First-principles data

We ran GFN1-xTB (tight binding) on GeSi5N8 (space group F-43m) (at 2 GPa) and found that its atomic volume is 9 Å³/atom.
When orthorhombic WVO5 (space group Pnma, No. 62) is calculated with r²SCAN+U, the atomic volume is 15 Å³/atom.
We ran DFT (r2SCAN) on orthorhombic Cu2PtSc2 (space group Immm, No. 71) and found that its atomic volume is 16 Å³/atom.
Experimentally, C18H8B2N4O4 (P-1) at ambient pressure has a volume of 11.64 Å³/atom (173 K, diffraction). When triclinic C18H8B2N4O4 (space group P-1, No. 2) (P = 2 GPa) is calculated with r²SCAN+rVV10, the atomic volume is 10 Å³/atom.
In the lab, unstrained TiNiO3 (R-3) shows a volume of 10.08 Å³/atom (diffraction). We ran DFT (r2SCAN) on ilmenite TiNiO3 (space group R-3, No. 148) (+4.5% strain applied along the [1-100] axis) (remark: not the ground state) and found that its atomic volume is 10 Å³/atom.
Experiment gives unstrained WCa3O6 (P21/c) a volume of 12.91 Å³/atom (diffraction). We ran hybrid DFT (HSE06) on double perovskite WCa3O6 (-1.2% isotropic strain within the (100) plane) and found that its atomic volume is 13 Å³/atom.
When Sn7SBr12 (space group R-3) is calculated with r²SCAN+rVV10, the atomic volume is 34 Å³/atom.
Experimentally, Sc2Si2O7 (C2/m) has a volume of 11.47 Å³/atom (diffraction). We ran r²SCAN+rVV10 on orthorhombic Sc2Si2O7 (space group Pnma, No. 62) and found that its atomic volume is 11 Å³/atom.
We ran DFT (r2SCAN) on monoclinic ZnMgO2 (space group C2/m, No. 12) (+3% isotropic strain within the (001) plane) and found that its atomic volume is 10 Å³/atom.
When Cs3GdP2S8 (space group P21) is calculated with r²SCAN+rVV10, the atomic volume is 28 Å³/atom.
When In2SeS (space group P4/nmm) (2 + 2 superlattice) is calculated with HSE12s, the atomic volume is 24 Å³/atom.
We ran DFT (r2SCAN) on tetragonal ZnMnHf2 (space group P4/mmm, No. 123) and found that its atomic volume is 17 Å³/atom.
We ran DFT (r2SCAN) on monoclinic BaAs2O6 (space group C2/c, No. 15) and found that its atomic volume is 14 Å³/atom.
Experiment gives NiTe2 (P-3m1) a volume of 22.94 Å³/atom (diffraction). We ran rMS-RPBEl on 1T-NiTe2 (space group P-3m1, No. 164) and found that its atomic volume is 22 Å³/atom.
We ran vdW-DF2 on ZnAs2Te (space group R3m) and found that its atomic volume is 30 Å³/atom.
We ran DFT (r2SCAN) on InGa2BN4 (space group R3m) and found that its atomic volume is 11 Å³/atom.
As measured, Cu4BaAs2 (R-3m) has a volume of 18.09 Å³/atom (diffraction). When orthorhombic Cu4BaAs2 (space group Cmmm, No. 65) is calculated with PET-OMAD-S (machine-learned potential), the atomic volume is 18 Å³/atom.
When monoclinic NaAlS2O8 (space group C2/m, No. 12) is calculated with DFT (r2SCAN), the atomic volume is 12 Å³/atom.
We ran hybrid DFT (HSE06) on monoclinic Fe2CuSe4 (space group C2/m, No. 12) and found that its atomic volume is 19 Å³/atom.
We ran PET-OMat-S (machine-learned potential) on orthorhombic InCuMg2 (space group Cmmm, No. 65) and found that its atomic volume is 19 Å³/atom.
We ran r²SCANh on cubic NiO2 (space group Fd-3m, No. 227) and found that its atomic volume is 10 Å³/atom.
When triclinic SnCdCu2S2Se2 (space group P1, No. 1) (P1-type order, 67% pairs of dissimilar atoms) is calculated with DFT (r2SCAN), the atomic volume is 23 Å³/atom.
When monoclinic TaTiTbN4 (space group P2_1/c, No. 14) is calculated with DFT (r2SCAN), the atomic volume is 12 Å³/atom.
When orthorhombic Sc4As3S (space group Cmmm, No. 65) (-1% isotropic strain within the (001) plane) is calculated with DFT (r2SCAN), the atomic volume is 20 Å³/atom.